Mn2Mo3O8 (P63mc) by r2SCAN+U → Pugh ratio (K/G) 2.73, v_l 6.66 km s⁻¹, transverse wave speed c_T 3.31 km s⁻¹, average sound speed v_avg 3.71 km s⁻¹, Debye temp. 489 K, amorphous limit of the lattice thermal conductivity 1.4 W m⁻¹ K⁻¹
β-ZrF4 by r²SCAN → Pugh ratio (K/G) 1.73, v_l 7.42 km s⁻¹, transverse wave speed c_T 4.24 km s⁻¹, average sound speed v_avg 4.71 km s⁻¹, Debye temp. 608 K, amorphous limit of the lattice thermal conductivity 1.7 W m⁻¹ K⁻¹
Ni4Zn3Al (#123) by r²SCAN (remark: metallic, and in good metals electrons carry most of the heat) → Pugh ratio (K/G) 2.68, v_l 5.59 km s⁻¹, transverse wave speed c_T 2.79 km s⁻¹, average sound speed v_avg 3.13 km s⁻¹, Debye temp. 412 K, amorphous limit of the lattice thermal conductivity 1.2 W m⁻¹ K⁻¹
Ru5AlGe4 (#123) by r²SCAN (remark: metallic, and in good metals electrons carry most of the heat) → Pugh ratio (K/G) 3.49, v_l 5.64 km s⁻¹, transverse wave speed c_T 2.57 km s⁻¹, average sound speed v_avg 2.89 km s⁻¹, Debye temp. 362 K, amorphous limit of the lattice thermal conductivity 1.1 W m⁻¹ K⁻¹
Nb2PdSn (#11) by r²SCAN (remark: metallic, and in good metals electrons carry most of the heat) → Pugh ratio (K/G) 2.96, v_l 4.70 km s⁻¹, transverse wave speed c_T 2.27 km s⁻¹, average sound speed v_avg 2.55 km s⁻¹, Debye temp. 289 K, amorphous limit of the lattice thermal conductivity 0.74 W m⁻¹ K⁻¹
ZrIr5 (Cmmm) by r²SCAN (remark: metallic, and in good metals electrons carry most of the heat) → Pugh ratio (K/G) 1.76, v_l 5.31 km s⁻¹, transverse wave speed c_T 3.02 km s⁻¹, average sound speed v_avg 3.36 km s⁻¹, Debye temp. 404 K, amorphous limit of the lattice thermal conductivity 1.0 W m⁻¹ K⁻¹
rock salt YbSe (#225) by r2SCAN+rVV10 → Pugh ratio (K/G) 1.30, v_l 3.74 km s⁻¹, transverse wave speed c_T 2.31 km s⁻¹, average sound speed v_avg 2.54 km s⁻¹, Debye temp. 262 K, amorphous limit of the lattice thermal conductivity 0.56 W m⁻¹ K⁻¹
BiAl2SbO8 (#65) by r²SCAN → Pugh ratio (K/G) 1.80, v_l 7.42 km s⁻¹, transverse wave speed c_T 4.20 km s⁻¹, average sound speed v_avg 4.67 km s⁻¹, Debye temp. 631 K, amorphous limit of the lattice thermal conductivity 1.8 W m⁻¹ K⁻¹
ZnZr4S8 (#166) by r²SCAN (remark: metallic, and in good metals electrons carry most of the heat) → Pugh ratio (K/G) 1.78, v_l 4.46 km s⁻¹, transverse wave speed c_T 2.53 km s⁻¹, average sound speed v_avg 2.81 km s⁻¹, Debye temp. 300 K, amorphous limit of the lattice thermal conductivity 0.68 W m⁻¹ K⁻¹
SrPdGe2Si (#107) by r²SCAN (remark: metallic, and in good metals electrons carry most of the heat) → Pugh ratio (K/G) 2.38, v_l 4.66 km s⁻¹, transverse wave speed c_T 2.42 km s⁻¹, average sound speed v_avg 2.70 km s⁻¹, Debye temp. 297 K, amorphous limit of the lattice thermal conductivity 0.72 W m⁻¹ K⁻¹
Y3PdPtAgIn3 (#174) by r²SCAN (remark: metallic, and in good metals electrons carry most of the heat) → Pugh ratio (K/G) 2.24, v_l 4.15 km s⁻¹, transverse wave speed c_T 2.19 km s⁻¹, average sound speed v_avg 2.45 km s⁻¹, Debye temp. 260 K, amorphous limit of the lattice thermal conductivity 0.60 W m⁻¹ K⁻¹
rock salt KBr by r2SCAN+rVV10 → Pugh ratio (K/G) 1.92, v_l 3.26 km s⁻¹, transverse wave speed c_T 1.81 km s⁻¹, average sound speed v_avg 2.01 km s⁻¹, Debye temp. 183 K, amorphous limit of the lattice thermal conductivity 0.36 W m⁻¹ K⁻¹; vs lab value: longitudinal speed of sound = 3.075 km/s (isotropic speed), transverse speed of sound = 1.695 km/s (isotropic speed), Debye temperature = 172 K (from elastic constants)
Sc2(CN2)3 (#167) by r²SCAN → Pugh ratio (K/G) 2.78, v_l 7.45 km s⁻¹, transverse wave speed c_T 3.67 km s⁻¹, average sound speed v_avg 4.12 km s⁻¹, Debye temp. 515 K, amorphous limit of the lattice thermal conductivity 1.5 W m⁻¹ K⁻¹
HfTiO4 (#1) by r²SCAN → Pugh ratio (K/G) 2.46, v_l 6.35 km s⁻¹, transverse wave speed c_T 3.26 km s⁻¹, average sound speed v_avg 3.65 km s⁻¹, Debye temp. 486 K, amorphous limit of the lattice thermal conductivity 1.4 W m⁻¹ K⁻¹
Sc5Ru4Ge (P4/mmm) by r²SCAN (remark: metallic, and in good metals electrons carry most of the heat) → Pugh ratio (K/G) 2.31, v_l 5.58 km s⁻¹, transverse wave speed c_T 2.92 km s⁻¹, average sound speed v_avg 3.27 km s⁻¹, Debye temp. 381 K, amorphous limit of the lattice thermal conductivity 0.97 W m⁻¹ K⁻¹
AlW2MoO8 (#13) by r2SCAN+U → Pugh ratio (K/G) 2.38, v_l 6.55 km s⁻¹, transverse wave speed c_T 3.40 km s⁻¹, average sound speed v_avg 3.80 km s⁻¹, Debye temp. 512 K, amorphous limit of the lattice thermal conductivity 1.5 W m⁻¹ K⁻¹
BaTiO3 (#194) by r²SCAN → Pugh ratio (K/G) 1.85, v_l 6.34 km s⁻¹, transverse wave speed c_T 3.55 km s⁻¹, average sound speed v_avg 3.95 km s⁻¹, Debye temp. 493 K, amorphous limit of the lattice thermal conductivity 1.3 W m⁻¹ K⁻¹; vs lab value: BaTiO3 (P4mm): longitudinal speed of sound = 5.5 km/s (sample density 5.6 g/cm3), transverse speed of sound = 3.16 km/s (ceramic, poled, 90° cut to poling axis)
ReP3 (#62) by r²SCAN → Pugh ratio (K/G) 1.31, v_l 7.02 km s⁻¹, transverse wave speed c_T 4.32 km s⁻¹, average sound speed v_avg 4.77 km s⁻¹, Debye temp. 569 K, amorphous limit of the lattice thermal conductivity 1.4 W m⁻¹ K⁻¹
C14H11NO (#4) by r2SCAN+rVV10 → Pugh ratio (K/G) 3.50, v_l 3.56 km s⁻¹, transverse wave speed c_T 1.62 km s⁻¹, average sound speed v_avg 1.83 km s⁻¹, Debye temp. 255 K, amorphous limit of the lattice thermal conductivity 0.83 W m⁻¹ K⁻¹
Pd2Au3Al2 (#12) by r²SCAN (remark: metallic, and in good metals electrons carry most of the heat) → Pugh ratio (K/G) 4.13, v_l 3.96 km s⁻¹, transverse wave speed c_T 1.69 km s⁻¹, average sound speed v_avg 1.91 km s⁻¹, Debye temp. 227 K, amorphous limit of the lattice thermal conductivity 0.65 W m⁻¹ K⁻¹
Hf6Zn6O (#227) by r²SCAN (remark: metallic, and in good metals electrons carry most of the heat) → Pugh ratio (K/G) 1.98, v_l 4.37 km s⁻¹, transverse wave speed c_T 2.40 km s⁻¹, average sound speed v_avg 2.68 km s⁻¹, Debye temp. 316 K, amorphous limit of the lattice thermal conductivity 0.80 W m⁻¹ K⁻¹
VNiPt (#47) by r²SCAN (remark: metallic, and in good metals electrons carry most of the heat) → Pugh ratio (K/G) 2.33, v_l 5.34 km s⁻¹, transverse wave speed c_T 2.79 km s⁻¹, average sound speed v_avg 3.12 km s⁻¹, Debye temp. 397 K, amorphous limit of the lattice thermal conductivity 1.1 W m⁻¹ K⁻¹
CuPtRhS4 (#74) by r²SCAN → Pugh ratio (K/G) 2.24, v_l 5.24 km s⁻¹, transverse wave speed c_T 2.77 km s⁻¹, average sound speed v_avg 3.10 km s⁻¹, Debye temp. 357 K, amorphous limit of the lattice thermal conductivity 0.90 W m⁻¹ K⁻¹
Sr3Mn2ZrO9 (#164) by r2SCAN+U → Pugh ratio (K/G) 1.54, v_l 7.66 km s⁻¹, transverse wave speed c_T 4.52 km s⁻¹, average sound speed v_avg 5.01 km s⁻¹, Debye temp. 653 K, amorphous limit of the lattice thermal conductivity 1.8 W m⁻¹ K⁻¹
TiRh3Zn2 (Cmmm) by r²SCAN (remark: metallic, and in good metals electrons carry most of the heat) → Pugh ratio (K/G) 2.38, v_l 5.68 km s⁻¹, transverse wave speed c_T 2.95 km s⁻¹, average sound speed v_avg 3.30 km s⁻¹, Debye temp. 411 K, amorphous limit of the lattice thermal conductivity 1.1 W m⁻¹ K⁻¹
NiSeO4 (#15) by r2SCAN+U → Pugh ratio (K/G) 1.40, v_l 3.49 km s⁻¹, transverse wave speed c_T 2.11 km s⁻¹, average sound speed v_avg 2.33 km s⁻¹, Debye temp. 289 K, amorphous limit of the lattice thermal conductivity 0.74 W m⁻¹ K⁻¹
Ba2Ir2Sn2B (#12) by r²SCAN (remark: metallic, and in good metals electrons carry most of the heat) → Pugh ratio (K/G) 2.01, v_l 3.06 km s⁻¹, transverse wave speed c_T 1.67 km s⁻¹, average sound speed v_avg 1.87 km s⁻¹, Debye temp. 187 K, amorphous limit of the lattice thermal conductivity 0.40 W m⁻¹ K⁻¹
Sr3Rh (#63) by r2SCAN+rVV10 (remark: metallic, and in good metals electrons carry most of the heat) → Pugh ratio (K/G) 1.80, v_l 2.97 km s⁻¹, transverse wave speed c_T 1.68 km s⁻¹, average sound speed v_avg 1.87 km s⁻¹, Debye temp. 167 K, amorphous limit of the lattice thermal conductivity 0.32 W m⁻¹ K⁻¹
MnGaSn (#139) by r²SCAN (remark: metallic, and in good metals electrons carry most of the heat) → Pugh ratio (K/G) 1.74, v_l 4.06 km s⁻¹, transverse wave speed c_T 2.32 km s⁻¹, average sound speed v_avg 2.58 km s⁻¹, Debye temp. 288 K, amorphous limit of the lattice thermal conductivity 0.68 W m⁻¹ K⁻¹
Sc2Ti2SbAs (#107) by r²SCAN (remark: metallic, and in good metals electrons carry most of the heat) → Pugh ratio (K/G) 1.63, v_l 5.82 km s⁻¹, transverse wave speed c_T 3.38 km s⁻¹, average sound speed v_avg 3.75 km s⁻¹, Debye temp. 415 K, amorphous limit of the lattice thermal conductivity 0.97 W m⁻¹ K⁻¹
Ba3Sr2Bi3 (#193) by r2SCAN+rVV10 → Pugh ratio (K/G) 1.48, v_l 2.97 km s⁻¹, transverse wave speed c_T 1.77 km s⁻¹, average sound speed v_avg 1.96 km s⁻¹, Debye temp. 168 K, amorphous limit of the lattice thermal conductivity 0.30 W m⁻¹ K⁻¹
Ag2MnSiS4 (#121) by r²SCAN → Pugh ratio (K/G) 3.75, v_l 4.60 km s⁻¹, transverse wave speed c_T 2.04 km s⁻¹, average sound speed v_avg 2.30 km s⁻¹, Debye temp. 247 K, amorphous limit of the lattice thermal conductivity 0.63 W m⁻¹ K⁻¹